First-principles data

When BaSe (Pm-3m) is calculated with HSEsol, the energy of formation is -2.15 eV/atom. Experimentally, BaSe (Fm-3m) has a formation enthalpy of -89 kcal/mol (298.15 K).
We ran WC on Ge3Si (P-6m2) and found that its calculated gap between filled and empty levels is 0.168 eV.
When orthorhombic Na5Ag2F8 (Immm, #71) is calculated with r²SCAN, the density is 3.98 g/cm³, the energy above competing phases is 30 meV/atom, the cohesive energy is 3.58 eV/atom and the states at Fermi level is 0.06 per eV per atom.
When the (101) surface of Th2Ge (I4/mcm) is calculated with r²SCAN, the work function is 2.98 eV.
When orthorhombic TlHS (Cmc2_1, #36) is calculated with r²SCAN, the mean electron mass is 0.36 m_e.
When Re3Te2S2Cl (P-1) is calculated with GGA-PBE, the energy of formation is -0.43 eV/atom.
When fcc Ir (Fm-3m) (+1.2% uniaxial strain along [001]) is calculated with r²SCAN, the volume is 14.3 Å³/atom. Experiment gives unstrained Ir (Fm-3m) a volume of 14.15 Å³/atom (diffraction).
When ScNbCo2Bi2 (I-42d) is calculated with r²SCAN+rVV10, the density is 9.96 g/cm³, the energy above competing phases is 37 meV/atom and the cohesive energy is 4.63 eV/atom.
When KPbF3 (R3c) is calculated with r²SCAN+rVV10, the volume is 18.6 Å³/atom.
When tetragonal Li2CN2 (I4/mmm, #139) is calculated with HSE06+D3, the calculated least direct gap is 4.94 eV, the density is 1.59 g/cm³ and the energy above competing phases is -270 meV/atom. As measured, it has a density of 1.51 g/cm³ (tetragonal).
We ran HSE (33% exact exchange) defect and phase energies in mass action on GaAs doped to 10^19.08 cm⁻³ with beryllium, grown at 880 °C in 10^−1 bar of hydrogen with the anion chemical potential a fraction 0.53 of the way from the anion-poor to the anion-rich limit, and subsequently annealed at 550 °C and found that its supersaturation is -0.518 eV.
When CsCl-type RuSi (Pm-3m) is calculated with GGA-PBEsol, the lattice constant a is 2.910 Å, the density is 8.707 g/cm³, the mean distance to the nearest neighbour is 2.520 Å, the shortest distance from Si to its first shell of neighbours is 2.520 Å and the longest distance from Si to its first shell of neighbours is 2.520 Å. In experiments on it, a = 2.9 Å (α, CsCl type) and the density is 8.5 g/cm³ (β, B2).
When KNb4O5F (P4/mmm) is calculated with r²SCAN, the energy of formation is -2.55 eV/atom.
We ran r²SCAN+rVV10 on β-Sr2GeN2 and found that its net moment is 0.00 μB/atom.
We ran GGA-PBE on fcc Ti and found that its density of states within about 0.4 eV of the Fermi level is 1.700 states/eV per atom, its Drude plasma energy (mean over directions) is 5.779 eV and its resistivity times mean free path, ρλ (mean over directions) is 5.479 10⁻¹⁶ Ω m². Experiment gives Ti (P63/mmc) a plasma energy of 2.52 eV (Drude fit by eye to infrared optical constants).
We ran DFT-LDA on a free-standing 2D crystal of monoclinic Hf2Te3S3 (Pm, #6) (2 layers) (remark: doubtful) and found that its work function is 4.84 eV.